At the r²SCAN level, WInAlO6 (No. 149) ((10-10) biaxial strain, ε = -1%) shows a unit-cell parameter c of 4.320 angstrom, a volumetric mass density of 7.498 g/cm³, a mean nearest-neighbour (NN) spacing of 1.938 angstrom, a shortest bond length from O to its first coordination sphere of 1.907 angstrom, a maximum distance from O to its first-shell neighbors of 2.133 angstrom and an εzz (z normal to the (10-10) plane) of 0.806 %.
According to r²SCAN, PdIr2Ge (No. 8) has a volume of 15 Å³/atom.
At the r²SCAN+rVV10 level, monoclinic SnCsCl3 shows an incompressibility of 12 GPa.
At the HSE level, Hf5Co (Cmmm) shows a DOS near EF (about ±0.2 eV) of 0.608 states/eV per atom.
At the r²SCAN+rVV10 level, C6H14N8O4S2 (No. 15) shows a number of electrons in occupied 2p states per C atom of 1.8, a centre of gravity of the occupied C 2p states with respect to the top of the valence band of -6.31 eV, a number of electrons in occupied 1s states per H atom of 0.5, a centre of gravity of the occupied H 1s states with respect to the top of the valence band of -8.02 eV, a number of electrons in occupied 2p states per O atom of 4.7 and a centre of gravity of the occupied O 2p states with respect to the top of the valence band of -3.08 eV.
At the BLYP level, Ag5BiO5 (C2/m) (-0.8% biaxial strain in the (001) plane) shows a DOS near EF (about ±0.4 eV) of 0.349 states/eV per atom.
According to r²SCAN, Mn22SiC6 (No. 225) has a magnetic moment per atom of 0.0 μB/atom.
According to r²SCAN+rVV10, a V(110)/Fe(110) stack has a separation work of 6.06 J m⁻², a shortest interatomic distance across the interface of 2.52 angstrom and a work function of the film minus that of the substrate of 0.228 eV.
At the r²SCAN level, YCo3Sn2 (P6/mmm) shows a magnetic moment per atom of 0.0 μB/atom.
Measurements on NaAsSe2 (gamma, monoclinic Pc) find a band gap of 1.87 eV (powder, 300 K, diffuse reflectance). According to G0W0 from r²SCAN, plus r²SCAN's shift by spin-orbit coupling, NaAsSe2 (No. 61) (after r2SCAN+rVV10 structural relaxation) has a calculated minimum vertical gap between the valence and conduction bands of 1.98 eV.
At the PBEsol+DMFT level, Co2GaTa (No. 139) shows a long-time d-shell moment in the paramagnet (maximum over sites) of 0.498 μ_B, a max. instantaneous d moment of 1.464 μ_B and a mass enhancement m*/m of 1.881.
According to LDA, Cr2Ba3O8 (No. 166) ((10-10) biaxial strain, ε = +1.5%) has a magnetic moment per atom of 0.2 μB/atom.